Cs2NaHoCl6 (Fm-3m) by r2SCAN+rVV10 (remark: without LO-TO splitting) => highest zone-center phonon frequency 299 cm⁻¹
NaO3 (P21), at a pressure of 20 GPa by PBEsol (remark: without LO-TO splitting) => highest zone-center phonon frequency 1108 cm⁻¹
CaNi4AsP2 (P4/mmm) by PET-OMat-S (machine-learned potential) (remark: without LO-TO splitting) => highest zone-center phonon frequency 342 cm⁻¹
cubic perovskite RbCoF3 by r²SCAN (remark: without LO-TO splitting) => highest zone-center phonon frequency 384 cm⁻¹ [experimental value: highest zone-centre phonon 372.6 cm⁻¹ (infrared reflectivity fit)]
YbNi2Si2 (I4/mmm) by r²SCAN (remark: without LO-TO splitting) => highest zone-center phonon frequency 378 cm⁻¹
CuGaSiSe4 (I-4) by r²SCAN (remark: without LO-TO splitting) => highest zone-center phonon frequency 413 cm⁻¹
Ga2Al3As4Bi (R3m) by PET-OMat-S (machine-learned potential) (remark: without LO-TO splitting) => highest zone-center phonon frequency 358 cm⁻¹
TaV2CrN4 (R3m) by PET-OMat-S (machine-learned potential) (remark: without LO-TO splitting) => highest zone-center phonon frequency 593 cm⁻¹
TiPdSi2 (Pmmm) by PET-OMat-S (machine-learned potential) (remark: without LO-TO splitting) => highest zone-center phonon frequency 349 cm⁻¹
Au2GeSe3 (Cc) by MACE-MPA-0 (machine-learned potential) (remark: without LO-TO splitting) => highest zone-center phonon frequency 231 cm⁻¹
SrO3 (Aea2), at a pressure of 15 GPa by PBEsol (remark: without LO-TO splitting) => highest zone-center phonon frequency 956 cm⁻¹
Sc6GaN7 (Immm) by r²SCAN (remark: without LO-TO splitting) => highest zone-center phonon frequency 681 cm⁻¹
Sn3VS7Te (P3m1), lattice parameters set to Sn3ZrS7Te values by r2SCAN+D3(BJ) (remark: without LO-TO splitting) => highest zone-center phonon frequency 354 cm⁻¹
AuCu2In (P4/mmm) by PET-OMAD-S (machine-learned potential) (remark: without LO-TO splitting) => highest zone-center phonon frequency 185 cm⁻¹
PdPtSn2S8 (P-1), +3.6% equibiaxial strain in (100) by HSE06+D3(BJ) (remark: without LO-TO splitting) => highest zone-center phonon frequency 349 cm⁻¹
KNO2 (Amm2) by MACE-MPA-0 (machine-learned potential) (remark: doubtful: it relaxed to a cell whose proportions differ from the given one's by over 8%; without LO-TO splitting) => highest zone-center phonon frequency 1309 cm⁻¹